Simulation summary

SCAN run on α-Cr₂O₃ finished: shear modulus (isotropic average) = 124 GPa, E_iso = 317 GPa, Poisson's ratio of a randomly oriented polycrystal = 0.279, elastic constant C11 = 379 GPa, elastic constant C12 = 152 GPa, elastic constant C13 = 181 GPa; vs observed: shear modulus 129 GPa, Young's modulus 276 GPa (possibly elevated), Poisson's ratio 0.276 (α-Al2O3 type (trigonal), single crystal, 293 K, Hill average, ultrasonic pulse), C11 374 GPa (eskolaite, 298 K), C12 148 GPa (single crystal), C13 175 GPa (single crystal)